Calculated properties

| formula | space group | system | method | remark | result | experimental value |
|---|---|---|---|---|---|---|
| Rb4TeSe | P4/mmm, tetragonal | - | r²SCAN+rVV10 | - | hole effective mass in the ab plane 7.0 m_0; c-axis hole effective mass 8.4 m_0 | - |
| I41/amd YPO4(110) on P42/mnm SnO2(101) | - | - | r²SCAN+rVV10 | - | interfacial work of separation 0.989 J/m^2; shortest film–substrate distance 2.15 Å; interfacial dipole -0.380 eV | - |
| rubidium neodymium dysprosium selenide (Rb3Nd2DySe6) | C2/m, monoclinic | - | r²SCAN+rVV10 | - | E_form -2.03 eV per atom | - |
| NbPt2 intermetallic | Immm, orthorhombic | (110) surface plane, thickness t = 4.6 Å | HISS | - | workfunction 4.76 eV | - |
| Li2TiN2 | P-3m1 | (11-20) surface, 4.6 Å film | HSE12s | - | calculated band-gap energy 2.18 eV | - |
| BaIrSnO6 | P312 | - | mBEEF | not the ground state | E_form -1.70 eV per atom | - |
| Ta2Mo3C2N3 | P-6m2, hexagonal | - | PBEsol | - | electronic density of states near the Fermi level (within about 0.2 eV) 0.285 states/eV per atom; polycrystalline shear modulus in the Voigt-Reuss-Hill approximation 220.6 GPa; Hill-averaged Young's modulus 549.6 GPa; single-crystal elastic constant C11 635.0 GPa; single-crystal elastic constant C12 213.9 GPa; single-crystal elastic constant C13 186.7 GPa | - |
| indium aluminum iodide (InAlI4) | P21/m, monoclinic | - | HSE06 | - | calculated band-gap energy 3.45 eV | - |
| C3H11AlOSi | C2/c | - | HSE06 | - | calculated smallest direct gap 6.62 eV; calculated band-gap energy (incl. SOC) 6.61 eV | - |
| C8H14CuN4O6 | P21, monoclinic | - | HSE06 | - | maximum absolute local magnetic moment on Cu (atomic-sphere integration) 0.73 Bohr magnetons | - |
| yttrium scandium selenide (YSc3Se6) | P21/m, monoclinic | point defect Zr(Y), at the allowed chemical potentials that minimize its formation energy | r²SCAN with HSE06 band edges | - | formation energy (charge +1, Fermi level at VBM) -0.28 eV; formation energy (charge 0, Fermi level at VBM) 0.81 eV | - |
| Ga2TeSe | P-3m1, trigonal | - | HSE06+D3 | - | calculated smallest direct gap 0.983 eV | GaTe0.5Se0.5 (alloy, monoclinic, C2/m): band gap 1.8 eV (nanostructure, photoluminescence) |
| iron iridium phosphide (Fe3IrP8) | P2/m, monoclinic | - | r2SCAN | - | calculated band-gap energy 0.00 eV | - |
| Ho5Pt3 intermetallic | P63/mcm, hexagonal | - | r2SCAN | - | density of states at the Fermi energy 0.83 per eV per atom | - |
| strontium iridium tin nitride (Sr2IrSnN) | P4/mmm, tetragonal | 119Sn nuclear gamma resonance (NGR) spectrum | r2SCAN | - | δIS (Sn, rel. to CaSnO3 or SnO2) 2.31 mm/s; quadrupole splitting (QS) at the Sn site -0.99 mm/s; principal EFG component Vzz at the Sn site 12.0 ×10²¹ V/m²; ηQ(Sn) 0.00 | - |
| Li2Ba2SbAs | P-6m2, hexagonal | point defect K(Ba) | r²SCAN+rVV10 with HSE06 band edges | - | transition level ε(0/−) measured from the VBM 0.01 eV; transition level ε(0/−) measured down from the CBM 1.33 eV | - |
| Zn2SiO5 | Imm2, orthorhombic | temperature: 300 | Boltzmann equation in the hybrid HSE06 | - | orientationally averaged κph at T = 300 K from the BTE with HSE06 force constants 9.37 W/m-K; lattice thermal conductivity along the least conductive direction at 300 K (BTE, HSE06) 8.42 W/m-K; HSE06 Boltzmann-transport lattice thermal conductivity anisotropy (highest/lowest direction) at 300 K 1.19; mode-averaged relative phonon linewidth ⟨Γ/ω⟩ (HSE06 + BTE, 300 K) 1.69 %; κC/(κP + κC) at 300 K (phonon BTE, HSE06) 2.48 % | - |
| K2Au3 intermetallic | Immm, orthorhombic | - | r2SCAN | - | theoretical density 8.24 g/cm^3; ΔE vs. competing phases -32 meV atom⁻¹; cohesive energy (E_coh) 2.76 eV per atom; density of states at the Fermi level 0.20 per eV per atom | - |
| Cd7Se6Te | I-4m2 | As substituting for Se (site 2 of 3), 1 in 12 | r2SCAN | - | lattice parameter a 4.352 Å; unit cell dimension c 43.84 Å; avg. dopant–NN distance (4 neighbors) 2.612 Å; atomic volume change ΔΩ/Ω0 -0.138 % | - |
| Ce2OBr3 | C2/m, monoclinic | - | r²SCAN+rVV10 | - | E_above_hull 16 meV atom⁻¹; cohesive energy (E_coh) 5.25 eV per atom; theoretical density 5.43 g/cm^3 | - |
| PtSnS4 | P2/m | - | HSE06 | - | calculated smallest direct gap 2.20 eV; calculated band-gap energy (incl. SOC) 1.83 eV; calculated direct band gap with SOC 2.23 eV | - |
| cesium silver zinc fluoride (Cs2AgZnF6) | I4/mmm, tetragonal | - | r2SCAN | - | nearest-neighbour Zn–F distance 2.00 Å; nearest-neighbour Ag–F distance 2.10 Å; nearest-neighbour Cs–F distance 3.06 Å | - |
| SiTeS4 | P2/m, monoclinic | - | r²SCAN+D3(BJ) | - | lowest Γ-point phonon frequency excluding acoustic modes (imaginary reported as negative) 112.9 cm^-1 | - |
| LiPuBr3 | P21/m | - | r²SCAN+U | - | E_above_hull 16 meV atom⁻¹; theoretical density 5.01 g/cm^3 | - |
| cobalt gold nickel silicide (CoAu2Ni3Si6) | P4mm, tetragonal | - | r2SCAN | doubtful: the result may have an error that comes from the set-up or the analysis | mean distance between the Au site and its first-shell neighbors 2.805 Å | - |
| lucabindiite (KAs4O6Cl) | - | p-type carriers | r²SCAN + spin-orbit coupling | - | 300 K Seebeck coefficient when doped to 1e+18 carriers per cubic centimeter 698 uV/K; 300 K Seebeck coefficient when doped to 1e+19 carriers per cubic centimeter 500 uV/K; 300 K Seebeck coefficient when doped to 1e+20 carriers per cubic centimeter 303 uV/K; 300 K Seebeck coefficient when doped to 1e+21 carriers per cubic centimeter 118 uV/K | - |
| Mn2VGa intermetallic | Fm-3m, cubic | (110) surface plane, terminated by Mn2VGa over Mn2VGa | r2SCAN | - | local moment on the manganese atoms nearest the surface 3.77 Bohr magnetons; local moment on the vanadium atoms nearest the surface 2.25 Bohr magnetons | - |
| film of MgNb2O6(110) on SrSi6N8(010) | - | - | r²SCAN+rVV10 with HSE06 band edges | - | valence band step from the substrate to the film -1.86 eV; conduction band step from the substrate to the film -1.12 eV | - |
| barium silver fluoride (Ba2Ag2F7) | C2/m, monoclinic | - | r2SCAN | has imaginary modes; without LO-TO splitting | highest Γ-point phonon frequency 360 cm^-1 | - |
| lanthanum praseodymium nitride (LaPr2N3) | Immm, orthorhombic | - | r2SCAN | 4f levels left out | E_above_hull 4 meV atom⁻¹; theoretical density 7.10 g/cm^3 | - |
| hafnium titanium oxide (HfTi3O8) | P2/c, monoclinic | (11-3) surface plane | r2SCAN | - | surface energy σ 1.10 J/m^2 | - |
| praseodymium titanium antimonide (Pr3TiSb5) | P63/mcm, hexagonal | (0001) surface plane, terminated by a half layer of TiSb2 over Pr3Sb3 | r²SCAN+rVV10 | - | direction-averaged surface stress (tensile positive) 0.2 N/m | - |